First-principles data

- tetragonal germanium disulfide (I-42d): PBEsol wavenumber of the lowest-lying optical phonon at the Brillouin zone centre (negative if imaginary) 90.63 cm⁻¹, Tr(κ_L)/3 at 300 K 4.922 W m-1 K-1, lattice thermal conductivity κ_⊥ (normal to c) at 300 K 4.227 W m-1 K-1, c-axis κ_lat at 300 K 6.313 W m-1 K-1, direction-averaged lattice contribution to the thermal conductivity at 300 K with every element isotopically pure 5.043 W m-1 K-1
- Pd2S3Cl (C2/m): r2SCAN+rVV10 theoretical density 4.82 g/cm³, energy above the lowest-energy combination of other phases 26 meV atom⁻¹, cohesive energy E_c 3.65 eV per atom
- CsLi2Ba2MgF9 (P63/mmc), compare: mixture: RPBE against the same mixture RPBE reaction energy for formation from the competing phases 29 meV atom⁻¹
- Sr2CoO3Cl (Pmmn): r²SCAN maximum magnetic moment on an individual atom 2.69 Bohr magnetons, volume magnetization μ_0M 0.00 T; vs measured: Sr2CoO3Cl (P4/nmm): ordered moment 2.82 μB (for Co, 3 K, neutron powder diffraction)
- Bi2O2Se (C2/m): r2SCAN+rVV10 theoretical density 8.75 g/cm³, energy above the lowest-energy combination of other phases 87 meV atom⁻¹, cohesive energy E_c 3.73 eV per atom
- gallium(II) sulfide, 2D sheet: PBEsol calculated smallest direct gap 2.590 eV
- calcium ferrate(IV) (R-3c): r²SCAN maximum magnetic moment on an individual atom 3.12 Bohr magnetons, volume magnetization μ_0M 0.85 T, magnitude of the spin polarization at the Fermi level 5 %, energetic preference for ferromagnetism over the lowest-lying alternative ordering 8 meV per magnetic atom; vs measured: CaFeO3 (Pnma): ordered moment 3.5 μB (for Fe, the larger of two Fe moments, in a spiral model, at 15 K, by neutron diffraction, on a powder)
- Be3B2O6 (C2): HSE06 calculated band gap 8.1 eV